formula, space group, system, theory, remark, result, experiment
MnAu, P4/mmm, -, r²SCAN, -, largest atomic magnetic moment 4.21 μB; spontaneous magnetization 0.00 T; Fermi-level spin polarization magnitude 0.00 %; energy of the lowest non-ferromagnetic order relative to the ferromagnetic state -114 meV per magnetic atom, "ordered moment 4.6 μB (CsCl type, tetragonally distorted at room temperature, for Mn, extrapolated to 0 K)"
Pm-3m ZrRu(110)/I4mm Pb2ZrTiO6(100) [perovskite (110)] junction, -, -, r2SCAN+rVV10, -, d_min (film–substrate) 2.06 angstrom, -
Ca10Bi3Sb3, P-62m, antimony-121 Mössbauer spectra, r2SCAN+rVV10, -, isomer shift (IS) at the Sb site relative to InSb 1.36 mm/s; Sb quadrupole coupling constant 1.88 mm/s; V_zz(Sb) 4.29 ×10²¹ V/m²; asymmetry parameter of the electric field gradient at Sb 0.99, -
ScSnTe, P4/nmm, at 4 GPa, LDA, -, lowest q = 0 optical phonon frequency ν_opt (minus sign if imaginary) 49.93 cm⁻¹, -
LaIrPH, P4/nmm, -, r²SCAN, -, 400–700 nm absorption cross section per volume of a sphere in water in the small-particle limit 14 μm²/μm³; 700–1350 nm absorption cross section per volume of a sphere in water in the small-particle limit 4.5 μm²/μm³, -
Cu3Cr4(PO4)6(010) surface, P-1, "O-terminated, with CrO2 beneath, from the bulk band edges", r2SCAN+U, -, E_vac − E_VBM 6.9 eV, -
MnSe2, Cmce, -, r2SCAN+rVV10, -, mean atomic volume 21 Å³ per atom, MnSe2 (Pa-3): volume 22.02 Å³/atom (diffraction)
Fe6O5F7, P1, -, r2SCAN+U, -, m_h* at 20° from [11−1] 42 m₀, -
ZnTaO3, P-1, -, r²SCAN, -, ΔH_f -2.4 eV per atom, -
ZrRu2, Fd-3m, -, HSE06, -, calculated energy band gap 0.0 eV, "ZrRu2 (C14, P63/mmc): band gap 0 eV (a metal, no gap)"
ScHSe, P-6m2, -, r2SCAN+rVV10, -, ΔH_f -1.5 eV per atom, -
BaCaSi, P4/nmm, at 600 K, r²SCAN, -, κ_lat (a axis) 1.3 W/mK; lattice thermal conductivity along the b axis 1.3 W/mK; κ_lat (c axis) 0.75 W/mK, -
ZrRhAg2, I4/mmm, -, r²SCAN, -, ρλ along the worst axis 42.3 ×10⁻¹⁶ Ω m², -
ZnBeS2, Cm, -, r²SCAN, signs depend on the cell's orientation, r11^ion 0.04 pm/V; r42^ion -0.01 pm/V; r31^ion -0.01 pm/V; r33^ion -0.03 pm/V; r23^ion -0.19 pm/V; r53^ion -0.08 pm/V, -
Ra2MnPuO6, Fmmm, -, r2SCAN+U, -, valence-band separation E_v1 − E_v2 within the VBM spin channel 0.34 eV, -
LuOs3B2, P6/mmm, -, r²SCAN, -, Lu 5d electron count per atom (filled states) 2.1; occupied Lu 5d band center relative to the Fermi level -2.79 eV; Lu 4f electron count per atom (filled states) 14; occupied Lu 4f band center relative to the Fermi level -4.50 eV; Os 5d electron count per atom (filled states) 6.9; occupied Os 5d band center relative to the Fermi level -3.20 eV, -